DFT results

Crystal & Space group & Case & Theory & Volume [Å³ per atom] & experimental value \\
\hline
Sr$_{6}$PdZn$_{5}$ & Cmmm & - & r²SCAN & 28.5 & - \\
BaSrCaMg & P4mm & 1 + 1 superlattice & HSE06 & 46.2 & - \\
LuCuNiGe2 & I-4m2 & - & WC & 15.7 & - \\
LaBi2O4I & P4/mmm & - & MACE-MPA-0 (machine-learned potential) & 19.9 & volume = 19.32 Å³/atom (diffraction) \\
CuIr3 & Cmmm & - & PBEsol & 13.6 & - \\
Cs$_{2}$Fe(SO$_{4}$)$_{2}$·2H$_{2}$O & P$\bar{1}$ & - & r2SCAN+U & 13.9 & - \\
Cs$_{2}$CdCl$_{2}$Br$_{2}$ & I4/mmm & - & r2SCAN-L & 35.5 & - \\
HfTiZr$_{2}$Pt$_{2}$Si$_{6}$ & Cm & - & PBEsol & 16.0 & - \\
MgHg$_{2}$CdTe$_{4}$ & I$\bar{4}$2m & - & r2SCAN+rVV10 & 34.3 & - \\
Ga$_{2}$MoO$_{6}$ & Pbcn & - & r²SCAN & 11.1 & - \\
BaMg9Al2 & I41/amd & - & r²SCAN & 24.3 & - \\
Zr$_{4}$TiNb$_{3}$Ge$_{4}$ & I$\bar{4}$2m & - & LDA & 17.6 & - \\